{"compound": "Mn2VMoO6", "space_group": "P1", "method": "r2SCAN+U", "calculated minimum vertical gap between the valence and conduction bands [eV]": 0.81}
{"compound": "Li₅SrBeN₃", "space_group": "C2/m", "method": "HSE06", "calculated minimum vertical gap between the valence and conduction bands [eV]": 1.88}
{"compound": "Ca3GeN3", "space_group": "R-3", "method": "HSE06", "calculated minimum vertical gap between the valence and conduction bands [eV]": 1.66, "mass per unit volume [g/cm3]": 3.45, "decomposition energy ΔE_d (compound minus competing phases) [meV atom⁻¹]": -9}
{"compound": "MgBe2As2", "space_group": "P-3m1", "method": "PBE", "calculated minimum vertical gap between the valence and conduction bands [eV]": 2.34}
{"compound": "NaGa₂H₇", "space_group": "P2₁", "method": "HSE06", "calculated minimum vertical gap between the valence and conduction bands [eV]": 6.23}
{"compound": "Ba2InSbO6", "space_group": "Fm-3m", "method": "HSE06", "calculated minimum vertical gap between the valence and conduction bands [eV]": 2.62}
{"compound": "Tl₂CaO₂", "space_group": "P3̄m1", "method": "HSE06", "calculated minimum vertical gap between the valence and conduction bands [eV]": 2.53}
{"compound": "thortveitite-type Lu₂Si₂O₇", "method": "HSE06", "calculated minimum vertical gap between the valence and conduction bands [eV]": 6.54, "experiment": "optical gap = 7.15 eV (10 K, exciton peak in synchrotron VUV luminescence excitation)"}
{"compound": "CdGeS₃", "space_group": "I4̄2d", "method": "HSE06", "calculated minimum vertical gap between the valence and conduction bands [eV]": 3.18}
{"compound": "RbAs", "space_group": "P3₁21", "method": "HSEsol", "calculated minimum vertical gap between the valence and conduction bands [eV]": 1.80, "mass per unit volume [g/cm3]": 3.75, "decomposition energy ΔE_d (compound minus competing phases) [meV atom⁻¹]": 61}
{"compound": "PbBiVO₅", "space_group": "C2/m", "method": "HSE06", "calculated minimum vertical gap between the valence and conduction bands [eV]": 3.92}
{"compound": "Cs₃Rb(O₂)₂", "space_group": "C2", "method": "HSE06", "calculated minimum vertical gap between the valence and conduction bands [eV]": 3.33}
{"compound": "NaNbCl6", "space_group": "C2", "method": "HSE06", "calculated minimum vertical gap between the valence and conduction bands [eV]": 3.37}
{"compound": "TlLuS₂", "space_group": "P6₃/mmc", "method": "HSE06", "calculated minimum vertical gap between the valence and conduction bands [eV]": 3.03}
{"compound": "ArTlTaCl6", "space_group": "F-43m", "method": "HSE06", "calculated minimum vertical gap between the valence and conduction bands [eV]": 3.83}
{"compound": "alpha-V2O5", "space_group": "Pmmn", "method": "HSE06", "calculated minimum vertical gap between the valence and conduction bands [eV]": 3.74, "experiment": "smallest direct gap = 2.3 eV (powder, diffuse reflectance)"}
{"compound": "CaHfS₃", "space_group": "Pnma", "method": "HSE06", "calculated minimum vertical gap between the valence and conduction bands [eV]": 2.34}
{"compound": "Ba₂IrH₅", "space_group": "Pmn2₁", "method": "HSE06", "calculated minimum vertical gap between the valence and conduction bands [eV]": 1.33}
{"compound": "SrMgF₄", "space_group": "Cmc2₁", "method": "r2SCAN+rVV10", "calculated minimum vertical gap between the valence and conduction bands [eV]": 7.76}
{"compound": "KMn₂PSe", "space_group": "I4mm", "method": "HSE06", "calculated minimum vertical gap between the valence and conduction bands [eV]": 1.99}
{"compound": "Li7Ag5Se6", "space_group": "P1", "method": "HSE06", "calculated minimum vertical gap between the valence and conduction bands [eV]": 1.78}
{"compound": "marcasite LiO2", "space_group": "Pnnm", "method": "HSE06", "calculated minimum vertical gap between the valence and conduction bands [eV]": 2.39}
{"compound": "GaZrF₇", "space_group": "Cmme", "method": "HSE06", "calculated minimum vertical gap between the valence and conduction bands [eV]": 7.87}
{"compound": "NOCl", "space_group": "Cm", "method": "HSE06+D3", "calculated minimum vertical gap between the valence and conduction bands [eV]": 3.33, "mass per unit volume [g/cm3]": 1.86, "decomposition energy ΔE_d (compound minus competing phases) [meV atom⁻¹]": 172}